DFT results

When Sr₆PN₂I₃ (C2/m) is calculated with r2SCAN+rVV10, the atomic volume is 29.0 Å^3/atom.

When AlInBeTe₃Se (P1) is calculated with PBEsol, the isotropic aggregate VS is 2.024 km s⁻¹ and the Debye temperature from elastic constants is 219.6 K.

When a vacancy on the F sublattice in GaInBaF₆ (P3m1) (3d position, fractional coordinates 0.51, 0.49, 0.9) is calculated with r2SCAN with HSE06 band edges, the E(0/-) - E_VBM is 2.54 eV and the E_CBM - E(0/-) is 2.27 eV.

We ran r2SCAN on ZrLaBaN₃ (P2₁/m) and found that its Ba rms displacement from equilibrium along a, ⟨u_a²⟩^(1/2), at 298 K is 0.084 Å, its Ba rms displacement from equilibrium along b, ⟨u_b²⟩^(1/2), at 298 K is 0.090 Å, its √⟨u_c²⟩ of Ba at 298 K is 0.086 Å, its La rms displacement from equilibrium along a, ⟨u_a²⟩^(1/2), at 298 K is 0.078 Å, its La rms displacement from equilibrium along b, ⟨u_b²⟩^(1/2), at 298 K is 0.071 Å and its √⟨u_c²⟩ of La at 298 K is 0.072 Å.

When ordered Sr₀.₅Ca₀.₅FeO₂ (I4/mmm) is calculated with AM05, the electronic density of states near the Fermi level (within about 0.2 eV) is 0.446 states/eV per atom, the spin polarization near the Fermi level is -72.19 % and the largest atomic spin magnetic moment is 2.871 μ_B.

When Zn₂WO₇Se (P2₁) is calculated with Boltzmann equation in r2SCAN, the ratio of coherence conductivity κc to total lattice thermal conductivity κL at 300 K (BTE with the r2SCAN functional) is 32.03 %, the lattice thermal conductivity anisotropy κ_max/κ_min at 300 K (r2SCAN) is 1.33, the lowest directional κL at 300 K (r2SCAN) is 1.01 W/(m K), the mean phonon Γ/ω (r2SCAN, 300 K) is 5.1 % and the Tr(κL)/3 at 300 K from DFT (r2SCAN) and the Boltzmann transport equation is 1.13 W/(m K).

When monoclinic barium bismuthate (101̄) with a monoclinic SrBiO₃(101̄) overlayer is calculated with r2SCAN+rVV10, the work of separation (WoS) is 1.73 J m-2, the minimum atom–atom distance between film and substrate is 2.11 Å and the interfacial dipole is -0.50 eV.

We ran PBEsol on the (110) surface of Y2MgGe2 (P4/mbm) and found that its surface energy γ is 1.44 J m-2.

We ran vdW-DF2 on ordered Hf₀.₅Ti₀.₅W₂ (F4̄3m) (remark: doubtful: it includes the strain energy of another functional's geometry) and found that its enthalpy of formation is -0.01 eV/atom.

We ran r2SCAN on Pt₉La₂Ca (R3̄m) and found that its minimum Pt–Pt interatomic distance is 2.70 Å, its dNN(La–Pt) is 3.09 Å and its dNN(Ca–Pt) is 3.14 Å.

When La₂PI₂ (P3̄m1) is calculated with r2SCAN+rVV10, the average partial charge on lanthanum by Bader partitioning is 1.64 e, the average partial charge on phosphorus by Bader partitioning is -1.90 e and the average partial charge on iodine by Bader partitioning is -0.69 e.

We ran r2SCAN on wadeite (ZrK₂Si₃O₉) and found that its maximum polar-mode LO frequency ωLO is 1128 cm^-1.

When the (010) surface of Mg2Y3Au3Zn (Amm2) (6.5 Å film) is calculated with r2SCAN+SOC, the work function φ is 3.24 eV.

We ran HSE06 on a substitutional vanadium impurity at the Hf site in c-Hf₃N₄ and found that its E(+/0) - E_VBM is 0.15 eV, its E_CBM - E(+/0) is 1.79 eV, its E(0/-) - E_VBM is 0.96 eV, its E_CBM - E(0/-) is 0.98 eV, its E(-/2-) - E_VBM is 1.83 eV and its E_CBM - E(-/2-) is 0.12 eV.

We ran r2SCAN on a neutral Ti vacancy in HfTiO4 (P1) (site 1a at 0.0 0.38 0.24, Ti-rich) and found that its change in net magnetisation is 0.0 μ_B.

We ran r2SCAN+rVV10 on hexagonal ruthenium(0001) with a tetragonal indium(001) overlayer and found that its work of separation (WoS) is 2.91 J m-2, its minimum atom–atom distance between film and substrate is 2.70 Å and its contact potential difference (CPD) is -1.12 eV.

We ran r2SCAN on Zn2SnSiP4 (I-4) and found that its average frequency weighted by the Zn partial VDOS is 151 cm^-1, its average frequency weighted by the Sn partial VDOS is 142 cm^-1, its average frequency weighted by the Si partial VDOS is 351 cm^-1 and its average frequency weighted by the P partial VDOS is 307 cm^-1.

When orthorhombic potassium peroxide (110) with an orthorhombic yttrium fluoride (111) overlayer is calculated with r2SCAN+rVV10, the work of separation (WoS) is 1.26 J m-2, the minimum atom–atom distance between film and substrate is 2.08 Å and the interfacial dipole is 1.20 eV.

We ran r2SCAN on SnCuYS₃ (P2₁/m) and found that its temperature derivative of the valence band maximum energy at 300 K without thermal expansion is 0.18 meV/K, its VBM ZPR (fixed lattice) is 51 meV and its valence band edge shift at 300 K (fixed lattice) is 85 meV.

When a substitutional Zr impurity at the Al site adjacent to a substitutional Si impurity at the Al site in α-Al₂O₃ (R3̄c) is calculated with PBE0 (remark: some electrons of Si_Al–Zr_Al(-3) may be the host's own; some electrons of Si_Al(-2) may be the host's own), the pair binding energy for (Si_{Al}-Zr_{Al}) (q = -3) formed from Si_{Al} (q = -2) + Zr_{Al} (q = -1) (> 0 is attractive) is 1.76 eV.

We ran r2SCAN+rVV10 on BeFrCl₃ (C2/m) and found that its dNN(Be–Cl) is 1.98 Å and its dNN(Fr–Cl) is 3.57 Å.

When VPbO₃Cl (Pnma) is calculated with HSE06+D3, the calculated Eg^dir is 3.39 eV. In the lab, VPbO3Cl (Pnma) shows a band gap of 2.25 eV (powder, diffuse reflectance).

We ran r2SCAN on LaSrGe₃ (Cmcm) and found that its n(La 5d) per atom summed over filled states is 2.1, its occupied La 5d band center relative to the Fermi level is -2.25 eV, its n(La 4f) per atom summed over filled states is 0.2, its occupied La 4f band center relative to the Fermi level is -1.22 eV, its n(Ge 4s) per atom summed over filled states is 1.5 and its occupied Ge 4s band center relative to the Fermi level is -8.61 eV.

When a neutral Sn vacancy in Al2SnO5 (Cmcm) (48-atom cell, from the pure elements) is calculated with r2SCAN+rVV10, the energy of formation is 11.38 eV.